Calculated properties

- kesterite Na2S4SnZn: r2SCAN maximum electromechanical coupling coefficient k_t² 4.9 %, largest e_33 over all crystal orientations 0.45 C m⁻², maximum effective transverse piezoelectric coefficient e31,f 0.86 C m⁻², max. harvester FoM e31,f²/ε 9.2 GPa, hydrostatic piezoelectric coefficient d_h 0.0 pC/N, max. thickness-shear k² 21.5 %
- BeLaPt (I4_1md): r2SCAN magnetic moment 0.0 μB per atom
- Hf (Fm-3m): optB88-vdW N(E) within ~0.2 eV of E_F 1.471 states/eV per atom, mean Fermi velocity ⟨v_F⟩ 4.697 10⁵ m/s, arithmetic mean of the Voigt and Reuss shear moduli 45.85 GPa, Hill-averaged Young's modulus 120.3 GPa, c11 144.6 GPa, c12 87.56 GPa [expt.: Hf (P63/mmc): shear modulus = 56 GPa (293 K); Hf (hcp, P63/mmc): Young's modulus = 138 GPa (294 K)]
- rock-salt zirconium nitride, -2.25% equibiaxial strain in (001), other strain components zero: r2SCAN ρ_ab (phonon-limited, 300 K) 11.10 μΩ·cm, phonon-limited resistivity along the c axis at 300 K 14.38 μΩ·cm, electron-phonon coupling constant λ 0.781, electron MFP at 300 K 5.628 nm [expt.: unstrained ZrN (Fm-3m): electron–phonon coupling constant = 0.627 (by McMillan's formula from the critical temperature); unstrained ZrN (NaCl type, Fm-3m): resistivity = 13.6 μΩ cm (298 K); unstrained ZrN (cubic, Fm-3m): resistivity = 20 μΩ cm (293 K)]
- F6NiRe (Pn-3): r2SCAN+U magnetic moment 0.1 μB per atom
- Br2KNa (P4/mmm): PBEsol bulk modulus K 18 GPa
- W2CoB2 (Immm): PET-OMat-S (machine-learned potential) atomic volume 10 Å³/atom [expt.: volume = 10.26 Å³/atom (diffraction)]
- C5GdTa2V2 (R-3m): r2SCAN atomic volume 11 Å³/atom
- BFeRe (Pnma): r2SCAN magnetic moment 0.0 μB per atom
- Li2SiO3 (lithium metasilicate) (Cmc2_1), ε_biax = -2.4% in the (100) plane: LDA static dielectric constant κ 6 [expt.: unstrained Li2SiO3 (Cmc21): static permittivity = 6.7 (1 kHz to 10 MHz)]
- BaMo2N4 (P6322): r2SCAN density 5.11 g/cc, cohesive energy E_c 5.36 eV atom⁻¹, D(E_F) 0.282 per eV per atom
- PdSi3Y (I4mm): r2SCAN density 5.39 g/cc, energy relative to competing phases 106 meV per atom, cohesive energy E_c 5.05 eV atom⁻¹, D(E_F) 0.30 per eV per atom
- Al2CuRh (P3m1), at the lattice parameters of AgCuAl2: PBEsol bulk resistivity at room temperature 16 μΩ·cm
- AsRuSb (Pmn2_1), neutral antimony on the arsenic site (SbAs), -1% biaxial epitaxial strain on (010) (ordered-phase indexing), 24-atom simulation cell: PBE calculated E_LUMO − E_HOMO 0.118 eV
- ScAuSi (P-6m2): PBE atomic volume 18 Å³/atom [expt.: volume = 17.42 Å³/atom (diffraction)]
- Cs2O6TeTh (P-3m1): r2SCAN density 5.01 g/cc, energy relative to competing phases 243 meV per atom, cohesive energy E_c 4.75 eV atom⁻¹
- Bi3SbSe3Te3 (Cm), +3% biaxial strain in the (001) plane: LDA elastic strain energy 9.684 meV per atom, average in-plane stress (tensile positive) 1.642 GPa
- CsCl-type LuPd (Pm-3m): r2SCAN density 11.72 g/cc, cohesive energy E_c 5.16 eV atom⁻¹, D(E_F) 0.518 per eV per atom
- AuErO (R-3m): PBE (remark: 4f levels left out) calculated direct gap E_g^dir 1.27 eV
- AsBe2P3Sr2 (Imm2): r2SCAN density 3.85 g/cc, energy relative to competing phases 42 meV per atom, cohesive energy E_c 3.87 eV atom⁻¹
- Cl5Mn4N (I-4): r2SCAN+U+rVV10 magnetic moment 0.0 μB per atom
- delafossite silver indium oxide (R-3m), neutral silver vacancy (VAg), 28-atom supercell: PBE+D4 net magnetic moment of the simulation cell (spin only) 1 μB, maximum local spin moment 0.091 μB
- CsF4Lu (Cmcm): PBEsol, on the structure from r2SCAN, of the electrons alone n_PBEsol 1.471, optical birefringence from the PBEsol functional 0.008
- As2NbSc (P6_3/mmc): r2SCAN density 6.20 g/cc, energy relative to competing phases 89 meV per atom, cohesive energy E_c 5.15 eV atom⁻¹, D(E_F) 0.08 per eV per atom
- NaI (Fm-3m): PET-OMAD-S (machine-learned potential) atomic volume 33 Å³/atom [expt.: volume = 33.90 Å³/atom (diffraction)]
- Li2HfF6 (lithium hexafluorohafnate) (P-31m): r2SCAN density 5.21 g/cc, energy relative to competing phases -15 meV per atom, cohesive energy E_c 5.36 eV atom⁻¹
- AsNaP2S3Se3 (R3): HSE06 calculated electronic band gap 2.2 eV
- AlAsBN (R3m), external pressure of 4 GPa: PBEsol (V − V_0)/V_0 -2.443 %
- CHfNTi (P3m1): PBE atomic volume 11 Å³/atom
- NSc3Y (Pm-3m): PBEsol formation energy -0.6 eV atom⁻¹
- Ba2BiTaO6 (R-3): r2SCAN density 8.01 g/cc, energy relative to competing phases 10 meV per atom, cohesive energy E_c 5.91 eV atom⁻¹
- HI3Li4 (Pm-3m): vdW-DF-cx transverse elastic wave velocity in the polycrystal 2.174 km s⁻¹, Θ_D (elastic) 246.1 K